Simulation summary

Task: estimate the r²SCAN result for beta-Ga2Se3 (space group Cc).
Answer: B/G 1.49, speed of longitudinal sound waves 3.64 km/s, transverse sound velocity 2.16 km/s, Debye-averaged speed of sound 2.40 km/s, θ_Debye 243 K and minimal lattice thermal conductivity (k_min) 0.52 W m⁻¹ K⁻¹

Q: What does r²SCAN give for Ag3PtY4 (space group Pmm2) (remark: metallic, and in good metals electrons carry most of the heat)?
A: The B/G is 5.33, the speed of longitudinal sound waves is 3.53 km/s, the transverse sound velocity is 1.37 km/s, the Debye-averaged speed of sound is 1.55 km/s, the θ_Debye is 160 K and the minimal lattice thermal conductivity (k_min) is 0.42 W m⁻¹ K⁻¹.

Q: What does r2SCAN+rVV10 give for HfHg3O2F6 (space group R-3m)?
A: The B/G is 3.05, the speed of longitudinal sound waves is 3.46 km/s, the transverse sound velocity is 1.65 km/s, the Debye-averaged speed of sound is 1.86 km/s, the θ_Debye is 226 K and the minimal lattice thermal conductivity (k_min) is 0.63 W m⁻¹ K⁻¹.

Task: estimate the r2SCAN+rVV10 result for BaSrNiGa (space group R3m) (remark: metallic, and in good metals electrons carry most of the heat).
Answer: B/G 6.08, speed of longitudinal sound waves 2.32 km/s, transverse sound velocity 0.85 km/s, Debye-averaged speed of sound 0.97 km/s, θ_Debye 89 K and minimal lattice thermal conductivity (k_min) 0.22 W m⁻¹ K⁻¹

Q: What does r2SCAN+rVV10 give for CuPdBa2Sb2 (space group P-6m2) (remark: metallic, and in good metals electrons carry most of the heat)?
A: The B/G is 1.99, the speed of longitudinal sound waves is 3.76 km/s, the transverse sound velocity is 2.06 km/s, the Debye-averaged speed of sound is 2.30 km/s, the θ_Debye is 222 K and the minimal lattice thermal conductivity (k_min) is 0.46 W m⁻¹ K⁻¹.

Task: estimate the r²SCAN result for C15 Laves phase Rh2Ce (remark: metallic, and in good metals electrons carry most of the heat).
Answer: B/G 2.89, speed of longitudinal sound waves 4.48 km/s, transverse sound velocity 2.18 km/s, Debye-averaged speed of sound 2.45 km/s, θ_Debye 278 K and minimal lattice thermal conductivity (k_min) 0.72 W m⁻¹ K⁻¹

Q: What does r²SCAN give for RhSi4As4 (space group P1) (remark: metallic, and in good metals electrons carry most of the heat)?
A: The B/G is 2.08, the speed of longitudinal sound waves is 5.49 km/s, the transverse sound velocity is 2.97 km/s, the Debye-averaged speed of sound is 3.31 km/s, the θ_Debye is 369 K and the minimal lattice thermal conductivity (k_min) is 0.89 W m⁻¹ K⁻¹.

Task: estimate the r²SCAN result for berthierite (FeSb2S4) (space group Pnma).
Answer: B/G 1.51, speed of longitudinal sound waves 3.68 km/s, transverse sound velocity 2.18 km/s, Debye-averaged speed of sound 2.42 km/s, θ_Debye 256 K and minimal lattice thermal conductivity (k_min) 0.56 W m⁻¹ K⁻¹
Measurements on it find a Debye temperature of 247 K (orthorhombic berthierite, ceramic, calorimetric, heat capacity below 6 K).

Task: estimate the r²SCAN result for Cr3Mo3C (space group Fd-3m) (remark: metallic, and in good metals electrons carry most of the heat).
Answer: B/G 1.77, speed of longitudinal sound waves 6.67 km/s, transverse sound velocity 3.79 km/s, Debye-averaged speed of sound 4.21 km/s, θ_Debye 538 K and minimal lattice thermal conductivity (k_min) 1.5 W m⁻¹ K⁻¹

Q: What does r2SCAN+rVV10 give for C12H24Br2CaN6O7 (space group C2)?
A: The B/G is 2.81, the speed of longitudinal sound waves is 3.79 km/s, the transverse sound velocity is 1.86 km/s, the Debye-averaged speed of sound is 2.09 km/s, the θ_Debye is 290 K and the minimal lattice thermal conductivity (k_min) is 0.91 W m⁻¹ K⁻¹.

Q: What does r²SCAN give for NaYS2 (space group R-3m)?
A: The B/G is 1.48, the speed of longitudinal sound waves is 5.39 km/s, the transverse sound velocity is 3.21 km/s, the Debye-averaged speed of sound is 3.56 km/s, the θ_Debye is 374 K and the minimal lattice thermal conductivity (k_min) is 0.82 W m⁻¹ K⁻¹.

Q: What does r2SCAN+rVV10 give for spinel Sc2CdSe4?
A: The B/G is 3.20, the speed of longitudinal sound waves is 4.41 km/s, the transverse sound velocity is 2.07 km/s, the Debye-averaged speed of sound is 2.33 km/s, the θ_Debye is 237 K and the minimal lattice thermal conductivity (k_min) is 0.55 W m⁻¹ K⁻¹.

Q: What does r²SCAN give for SnAgCe (space group P63mc) (remark: metallic, and in good metals electrons carry most of the heat)?
A: The B/G is 1.66, the speed of longitudinal sound waves is 3.93 km/s, the transverse sound velocity is 2.27 km/s, the Debye-averaged speed of sound is 2.52 km/s, the θ_Debye is 254 K and the minimal lattice thermal conductivity (k_min) is 0.54 W m⁻¹ K⁻¹.

Task: estimate the r2SCAN+rVV10 result for MgHg2Cd2Te5 (space group I-4m2).
Answer: B/G 3.14, speed of longitudinal sound waves 3.10 km/s, transverse sound velocity 1.47 km/s, Debye-averaged speed of sound 1.65 km/s, θ_Debye 151 K and minimal lattice thermal conductivity (k_min) 0.32 W m⁻¹ K⁻¹

Task: estimate the r²SCAN result for Co4FeHf (space group F-43m) (remark: metallic, and in good metals electrons carry most of the heat).
Answer: B/G 2.46, speed of longitudinal sound waves 5.32 km/s, transverse sound velocity 2.73 km/s, Debye-averaged speed of sound 3.06 km/s, θ_Debye 391 K and minimal lattice thermal conductivity (k_min) 1.1 W m⁻¹ K⁻¹

Task: estimate the r2SCAN+rVV10 result for 6H-CdI2 (space group P3m1).
Answer: B/G 1.99, speed of longitudinal sound waves 2.35 km/s, transverse sound velocity 1.29 km/s, Debye-averaged speed of sound 1.44 km/s, θ_Debye 130 K and minimal lattice thermal conductivity (k_min) 0.25 W m⁻¹ K⁻¹
When CdI2 (CdI2 type, P-3m1) is measured, the longitudinal speed of sound is 2.312 km/s (298 K, Hill average of single-crystal elastic constants, Brillouin scattering), the transverse speed of sound is 1.224 km/s (298 K, Hill average from single-crystal constants, Brillouin scattering) and the Debye temperature is 123.7 K (298 K, from elastic constants, Hill average of single-crystal elastic constants, Brillouin scattering).